Calculated properties

Within DFT-r2SCAN, Ba3Ga2Si2 (Immm) is found to have an incompressibility of 38 GPa. Within DFT-r2SCAN, Zr2Fe3Ni4 (C2/m) is found to have an incompressibility of 163 GPa. SrYPt4 (F-43m) was studied in DFT-r2SCAN, where its incompressibility equals 154 GPa. AgMnSnS4 (Imma) was studied in DFT-r2SCAN, where its incompressibility equals 70 GPa. Within DFT-r2SCAN, HoAuGe (P63mc) is found to have an incompressibility of 105 GPa. Sn2TeSe6 (C2/m) was studied in PET-OMat-S+D3(BJ) (machine-learned potential), where its incompressibility equals 35 GPa. Within DFT-r2SCAN, Sm2Ti2O5S2 (I4/mmm) is found to have an incompressibility of 140 GPa. Within r2SCAN+rVV10, Ba2Zn2Bi3 (Cmcm) is found to have an incompressibility of 37 GPa. Within DFT-r2SCAN, CuAu7 (Fm-3m) is found to have an incompressibility of 155 GPa. Within r2SCAN+rVV10, LiAlSi2N4 (Pc) is found to have an incompressibility of 193 GPa. CaMg2 (P63/mmc) was studied in DFT-r2SCAN, where its incompressibility equals 32 GPa. When it is measured, the bulk modulus is 31.5 GPa (single crystal, Hill average of measured single-crystal elastic constants). Ni8Ir2Ge (C2/m) was studied in DFT-r2SCAN, where its incompressibility equals 233 GPa. diopside (CaMgSi2O6) was studied in MS2, Reuss's bound, as under hydrostatic pressure, where its incompressibility equals 111 GPa. When CaMgSi2O6 (C2/c) is measured, the bulk modulus is 114.4 GPa (diopside, 298 K, isothermal).